monoclinic LiBO2: theory against experiment

Density: calculated: HSE06 2.17 g/cm³; PBEsol 2.232 g/cm³; r2SCAN 2.24 g/cm³; PBE 2.09 g/cm³; r2SCAN+rVV10 2.31 g/cm³ | measured: 2.18 g/cm³; 2.223 g/cm³ (298 K)
Volume: calculated: PBE0 9.54 Å³/atom; optB88-vdW 9.26 Å³/atom; revPBE 10.36 Å³/atom; MS2 9.23 Å³/atom; PET-OMATPES (a learned potential that was trained on r2SCAN), at its own relaxed structure and not DFT's 9.04 Å³/atom; LDA 8.57 Å³/atom; r2SCAN0 9.05 Å³/atom; rev-vdW-DF2 9.3 Å³/atom; PBE 9.88 Å³/atom; RPBE 10.45 Å³/atom; B3LYP 9.72 Å³/atom; PBEsol 9.254 Å³/atom; PET-OMat (a learned potential that was trained on PBE), at its own relaxed structure and not DFT's 9.75 Å³/atom; r2SCAN 9.21 Å³/atom | measured: 9.26 Å³/atom (diffraction)
Heat capacity at 300 K: calculated: PBEsol, quasi-harmonic to first order, at constant pressure, with the electrons' part, if any 60 J/(K mol LiBO2) | measured: 59.8 J/(mol K) (heat capacity, 298.15 K); 14.3 cal/(mol K) (heat capacity, 298 K); 60.37 J/(mol K) (heat capacity, 298.15 K); 59.8 J/(mol K) (heat capacity, 298.15 K, evaluated compilation)
Formation energy: calculated: r2SCAN0 -2.592 eV/atom; HSE06 -2.473 eV/atom; PBE0 -2.477 eV/atom; LDA -2.647 eV/atom; rev-vdW-DF2 -2.5 eV/atom; PBEsol -2.438 eV/atom; r2SCAN -2.547 eV/atom; LAK -2.544 eV/atom; optB88-vdW -2.589 eV/atom; PBE+D3 -2.42 eV/atom; PET-MAD (a learned potential that was trained on r2SCAN), at its own relaxed structure and not DFT's -2.56 eV/atom; PET-OMat (a learned potential that was trained on PBE), at its own relaxed structure and not DFT's -2.395 eV/atom; SevenNet-l3i5 (machine-learned potential) -2.391 eV/atom; PBE -2.386 eV/atom | measured: -1032.2 kJ/mol, or -2.6745 eV/atom (formation enthalpy, 298.15 K); -246.7 kcal/mol, or -2.674 eV/atom (formation enthalpy, 298 K); -1018 kJ/mol, or -2.638 eV/atom (formation enthalpy, monoclinic)
Band gap: calculated: LDA 5.55 eV; TPSS 6.07 eV; PBE+D3 5.71 eV; r2SCAN 6.25 eV; revTPSS 5.81 eV; WC 5.65 eV; r2SCANh 7.18 eV; B3LYP 7.33 eV; PBE+D3(BJ) 5.71 eV; AM05 5.34 eV; PBE0 8.16 eV; PBEsol 5.52 eV; HSE06 7.46 eV; PBE 5.24 eV | measured: 7.56 eV (optical gap, vacuum-UV transmission cutoff)